compound	volume of the unit cell (experimental)
C5H5OS (P21, Z = 4, 293 K, diffraction)	516.8 Å³, or 10.77 Å³ per atom
H3C2O (P21/c, 96 atoms per cell, 180 K, diffraction)	859.9 Å³, or 8.96 Å³ per atom
KHF2 (tetragonal, I4/mcm, Z = 4)	218.9 Å³, or 13.68 Å³ per atom
In2O3 (cubic bixbyite, Ia-3, 80 atoms per cell, single crystal, melt-grown)	1037 Å³, or 12.96 Å³ per atom
FeSi2 (P4/mmm, Z = 1, diffraction)	37.41 Å³, or 12.47 Å³ per atom
NaNO3 (R-3c, hexagonal axes, Z = 6)	374.5 Å³, or 12.48 Å³ per atom
CoGa2O4 (alloy, Fd-3m, Z = 8, synchrotron powder XRD)	577.3 Å³, or 10.31 Å³ per atom
PtGa2 (fluorite, Fm-3m, 12 atoms per cell, 298 K)	207.5 Å³, or 17.29 Å³ per atom
AsI3 (BiI3 type, rhombohedral, R-3, 24 atoms per cell, hexagonal axes)	956.8 Å³, or 39.87 Å³ per atom
CdH2SeO5 (P21/c, Z = 4, diffraction)	417.4 Å³, or 11.59 Å³ per atom
FeBe2 (MgZn2 type (C14), P63/mmc, Z = 4)	104.8 Å³, or 8.74 Å³ per atom
CoGeO3 (C2/c, 40 atoms per cell, diffraction)	444.3 Å³, or 11.11 Å³ per atom
La5Sn3Br (P63/mcm, Z = 2, diffraction)	557.5 Å³, or 30.97 Å³ per atom
WB2 (hexagonal, P63/mmc, 12 atoms per cell)	107 Å³, or 8.91 Å³ per atom
BaFBr (PbFCl type, P4/nmm, Z = 2)	150.8 Å³, or 25.13 Å³ per atom
UTl2Ag2Se4 (C2/m, 18 atoms per cell, 100 K, diffraction)	462 Å³, or 25.67 Å³ per atom
SrCu2B2O6 (I-42m, 44 atoms per cell, 100 K, diffraction)	537.4 Å³, or 12.21 Å³ per atom
Cr3PtN (Pm-3m, 5 atoms per cell, experimental column of Table 9.1)	58.37 Å³, or 11.67 Å³ per atom
H5PbC2SIN6 (P21/c, Z = 4, 293 K, diffraction)	883 Å³, or 13.80 Å³ per atom
VMg2O4 (inverse spinel, Fd-3m, 56 atoms per cell)	590.6 Å³, or 10.55 Å³ per atom
N2 (α-N, Pa-3, 8 atoms per cell, 4.2 K)	181.2 Å³, or 22.65 Å³ per atom
ReSi2 (I4/mmm, Z = 2, diffraction)	75.5 Å³, or 12.58 Å³ per atom
Na3(BO2)3 (R-3c, hexagonal axes, 72 atoms per cell)	801.3 Å³, or 11.13 Å³ per atom
C9H8ClNO3 (P-1, Z = 2, 120 K, diffraction)	473.4 Å³, or 10.76 Å³ per atom